{"formula": "orthorhombic Zr3La", "sg": "Pmm2, No. 25", "xc": "MACE-MPA-0 (machine-learned potential)", "volume [Å³/atom]": 25.4}
{"formula": "triclinic PdK4As2S8", "sg": "P-1, No. 2", "xc": "r²SCAN+rVV10", "volume [Å³/atom]": 26.2}
{"formula": "orthorhombic Sn3Mo2Sb", "sg": "Fmm2, No. 42", "xc": "DFT-LDA", "volume [Å³/atom]": 20.2}
{"formula": "Zr3Se5", "sg": "Fddd", "xc": "r²SCAN+rVV10", "volume [Å³/atom]": 23.9}
{"formula": "tetragonal HfCdCaS4", "sg": "P4122, No. 91", "xc": "r2SCAN meta-GGA", "volume [Å³/atom]": 24.0}
{"formula": "cubic UNiBa2O6", "sg": "Fm-3m, No. 225", "xc": "r²SCAN+U", "volume [Å³/atom]": 14.6}
{"formula": "SrSbVO5", "sg": "P-1", "case": "-1% biaxial strain in the (100) plane", "xc": "HSE06 hybrid DFT", "volume [Å³/atom]": 16.0}
{"formula": "Ni4In2N", "sg": "I4/mmm", "xc": "r2SCAN meta-GGA", "volume [Å³/atom]": 13.4}
{"formula": "monoclinic Al2Mn", "sg": "C2/c, No. 15", "xc": "r2SCAN meta-GGA", "volume [Å³/atom]": 14.1}
{"formula": "sulvanite VCu3S4", "xc": "r²SCAN+rVV10", "volume [Å³/atom]": 19.0, "expt.": "volume = 19.59 Å³/atom (diffraction)"}
{"formula": "cubic V4SiTe4S4", "sg": "F-43m, No. 216", "xc": "r2SCAN meta-GGA", "volume [Å³/atom]": 23.6}
{"formula": "monoclinic WNbGaO6", "sg": "Cc, No. 9", "xc": "r²SCAN+U", "volume [Å³/atom]": 15.9}
{"formula": "monoclinic Ga4PSb3", "sg": "Cm, No. 8", "case": "-1.6% biaxial strain in the (001) plane", "xc": "DFT (PBEsol)", "volume [Å³/atom]": 25.7}
{"formula": "orthorhombic V2IrO5", "sg": "Pmn21, No. 31", "xc": "r²SCAN+U", "volume [Å³/atom]": 10.4}
{"formula": "tetragonal GaIr2TiLa", "sg": "I-4m2, No. 119", "xc": "vdW-DF-cx", "volume [Å³/atom]": 19.1}
{"formula": "tetragonal GaCd2LiO4", "sg": "I-42m, No. 121", "xc": "DFT (PBEsol)", "volume [Å³/atom]": 13.4}
{"formula": "hexagonal Pd2Ge", "xc": "HSE06 hybrid DFT", "volume [Å³/atom]": 14.9}
{"formula": "BaCo2Cu", "sg": "Cm", "xc": "HISS", "remark": "doubtful", "volume [Å³/atom]": 23.8}
{"formula": "monoclinic IrTi4Hf", "sg": "C2/m, No. 12", "xc": "r2SCAN meta-GGA", "volume [Å³/atom]": 17.1}
{"formula": "TiRh3", "sg": "Pm-3m", "xc": "r2SCAN meta-GGA", "volume [Å³/atom]": 13.9, "expt.": "volume = 13.96 Å³/atom (diffraction)"}
{"formula": "Cs3Cu2F7", "sg": "I4/mmm", "xc": "r2SCAN meta-GGA", "volume [Å³/atom]": 17.2}
{"formula": "Hf4Ti2Al3N3", "sg": "C2/c", "xc": "r2SCAN meta-GGA", "volume [Å³/atom]": 14.8}
{"formula": "Sn3Ge3N8", "sg": "R-3m", "xc": "r2SCAN meta-GGA", "volume [Å³/atom]": 11.5}
{"formula": "tetragonal Al2Ni2TaGe", "sg": "I4/mmm, No. 139", "xc": "DFT (PBEsol)", "volume [Å³/atom]": 13.2}
{"formula": "tetragonal OsNb4Ge3", "sg": "I4/mcm, No. 140", "xc": "r2SCAN meta-GGA", "volume [Å³/atom]": 16.1}
{"formula": "orthorhombic Mo6B3C", "sg": "Amm2, No. 38", "xc": "r²SCAN+D3(BJ)-ATM+SOC", "volume [Å³/atom]": 11.2}
{"formula": "AgHgZnInSeS3", "sg": "P1", "xc": "HSEsol", "volume [Å³/atom]": 23.6}
{"formula": "orthorhombic In2RhPr", "sg": "Cmcm, No. 63", "xc": "r2SCAN meta-GGA", "volume [Å³/atom]": 22.9}
{"formula": "hexagonal Zr2N2Se", "sg": "P63/mmc, No. 194", "xc": "r2SCAN meta-GGA", "volume [Å³/atom]": 15.3}
{"formula": "monoclinic IrTl2I2Br4", "sg": "C2/m, No. 12", "xc": "r²SCAN+rVV10", "volume [Å³/atom]": 31.2}